Computed values

Calculations on fcc Pt with PBEsol yield a mean linear thermal expansion coefficient at 300 K of 8.289 10⁻⁶/K, a mean Grüneisen parameter at 300 K of 2.577, a heat capacity at constant pressure at 300 K of 25.79 J/(mol K) and an entropy at 298.15 K of 40.89 J/(mol K). In experiments on Pt (Fm-3m), the linear thermal expansion coefficient is 8.99 10⁻⁶/K (fcc, room temperature or 0-100 C mean), the Grüneisen parameter is 2.54 (derived from expansion, compressibility and heat capacity), the heat capacity is 25.4 J/(mol K) (300 K) and the standard entropy is 9.95 cal/(mol K) (Ag type (fcc), 298 K).
With a learned potential, harmonic, at constant volume, on a structure that the potential relaxed and DFT didn't, we obtain for NaAgSc₂O₄ [P-3m1] a harmonic heat capacity at 298 K by a learned potential of 157.6 J/(mol K).
Calculations on TiPdGe [F-43m] with PET-OMAD-S (machine-learned potential) yield a lowest optical phonon at the zone centre (negative if imaginary) of 208.9 cm⁻¹, a mean linear thermal expansion coefficient at 300 K of 8.943 10⁻⁶/K, a mean Grüneisen parameter at 300 K of 1.673, a heat capacity at constant pressure at 300 K of 70.41 J/(mol K) and an entropy at 298.15 K of 90.99 J/(mol K).
With PBEsol, we obtain for MgCdSe2 [P3m1] an entropy at 298.15 K of 153.68 J/(mol K).
Calculations on D019 Ti₃Al (at p = 4.5 GPa) with PET-OMAD-S (machine-learned potential) yield a lowest optical phonon at the zone centre (negative if imaginary) of 167.8 cm⁻¹, a mean linear thermal expansion coefficient at 300 K of 1.842 10⁻⁶/K, a thermal expansion coefficient across the c axis at 300 K of 3.584 10⁻⁶/K, a thermal expansion coefficient along the c axis at 300 K of -1.641 10⁻⁶/K, a mean Grüneisen parameter at 300 K of 0.311 and a heat capacity at constant pressure at 300 K of 89.48 J/(mol K). In the lab, Ti3Al (D0_19, P63/mmc) at ambient pressure shows a linear thermal expansion coefficient of 12 10⁻⁶/K. In the lab, Ti3Al (P63/mmc) at ambient pressure shows a linear thermal expansion coefficient of 12 10⁻⁶/K (296 to 1273 K).
With self-consistent phonons (a learned potential corrected by PBEsol, on DFT's structure as the potential relaxed it when warm), we obtain for IrPS [Pmn2₁] (temperature: 600) a vibrational entropy at 600 K by SCPH in a potential corrected to PBEsol of 109.2 J/(mol K) and a temperature from which it is stable by SCPH in a potential corrected to PBEsol of 0.0 K.
With PBEsol, we obtain for zinc-blende GaAs (at p = 2 GPa) a mean linear thermal expansion coefficient at 300 K of 4.924 10⁻⁶/K, a mean Grüneisen parameter at 300 K of 0.668, a heat capacity at constant pressure at 300 K of 46.42 J/(mol K) and an entropy at 298.15 K of 65.32 J/(mol K). As measured, GaAs (F-43m) at ambient pressure has a Grüneisen parameter of 0.75 (high-temperature value, thermal expansion), a heat capacity of 46.2 J/(mol K) (298.15 K, evaluated compilation) and a standard entropy of 15.34 cal/(mol K) (single crystal, 298 K). As measured, GaAs (zincblende, F-43m) at ambient pressure has a linear thermal expansion coefficient of 5.9 10⁻⁶/K (300 K).
Calculations on ScTcRuSb [P4/nmm] (element: Sb) with a learned potential, harmonic, at constant volume, on a structure that the potential relaxed and DFT didn't yield a harmonic heat capacity at 298 K by a learned potential of 92.8 J/(mol K).
Calculations on GaInN2 [I-42d] with PBEsol yield a lowest optical phonon at the zone centre (negative if imaginary) of 137.6 cm⁻¹, a mean linear thermal expansion coefficient at 300 K of 3.880 10⁻⁶/K, a mean Grüneisen parameter at 300 K of 0.788, a heat capacity at constant pressure at 300 K of 75.24 J/(mol K) and an entropy at 298.15 K of 79.16 J/(mol K).
Calculations on SrGe2 [P-3m1] with PET-OMAD-S (machine-learned potential) yield a lowest optical phonon at the zone centre (negative if imaginary) of 120.7 cm⁻¹, a mean linear thermal expansion coefficient at 300 K of 12.48 10⁻⁶/K, a thermal expansion coefficient across the c axis at 300 K of 39.59 10⁻⁶/K, a thermal expansion coefficient along the c axis at 300 K of -41.75 10⁻⁶/K, a mean Grüneisen parameter at 300 K of 1.089 and a heat capacity at constant pressure at 300 K of 72.78 J/(mol K).
Calculations on B2 RbI with PET-OMAD-S (machine-learned potential) yield a mean linear thermal expansion coefficient at 300 K of 43.30 10⁻⁶/K, a mean Grüneisen parameter at 300 K of 1.701, a heat capacity at constant pressure at 300 K of 52.88 J/(mol K) and an entropy at 298.15 K of 119.14 J/(mol K). In the lab, RbI (Fm-3m) shows a heat capacity of 52.5 J/(mol K) (300 K). In the lab, RbI (NaCl structure, Fm-3m) shows a linear thermal expansion coefficient of 39.7 10⁻⁶/K (298 K, X-ray camera). In the lab, RbI (cubic, Fm-3m) shows a standard entropy of 118 J/(mol K) (298 K). In the lab, RbI (rock salt, Fm-3m) shows a Grüneisen parameter of 1.447 (single crystal, 300 K).
With PBEsol, we obtain for wurtzite BeO a lowest optical phonon at the zone centre (negative if imaginary) of 323.7 cm⁻¹, a mean linear thermal expansion coefficient at 300 K of 4.341 10⁻⁶/K, a thermal expansion coefficient across the c axis at 300 K of 4.518 10⁻⁶/K, a thermal expansion coefficient along the c axis at 300 K of 3.987 10⁻⁶/K, a mean Grüneisen parameter at 300 K of 0.910 and a heat capacity at constant pressure at 300 K of 25.88 J/(mol K). Measurements on it find a linear thermal expansion coefficient of 9 10⁻⁶/K (average value), a linear thermal expansion coefficient of 7.8 10⁻⁶/K (in the basal plane, 301 to 747 K), a linear thermal expansion coefficient of 7.8 10⁻⁶/K (along c, 301 to 1022 K), a Grüneisen parameter of 1.19 (298 K) and a heat capacity of 25.57 J/(mol K) (298 K).
With a learned potential, harmonic, on a structure that the potential relaxed and DFT didn't, we obtain for CsBi5S8 [C2/m] a ratio of the lowest phonon gap's upper edge to its lower (1 if there is no gap) by a learned potential of 1, a zero-point energy by a learned potential of 24.5 meV per atom and a vibrational entropy at 298 K by a learned potential of 602 J/(mol K).
Calculations on ScCu4P2 [P42/mnm] with a learned potential, quasi-harmonic to first order, at constant pressure, on a structure that the potential relaxed and DFT didn't yield a heat capacity at constant pressure at 300 K by a learned potential of 164.5 J/(mol K).
Calculations on TmIr3B2 [P6/mmm] with r2SCAN, quasi-harmonic to first order, at constant pressure, with the electrons' part, if any yield a heat capacity at constant pressure at 300 K by r2SCAN of 133.8 J/(mol K).
With a learned potential, harmonic, at constant volume, on a structure that the potential relaxed and DFT didn't, we obtain for RbLiAl₂Se₄ [Ima2] a harmonic heat capacity at 298 K by a learned potential of 180.0 J/(mol K).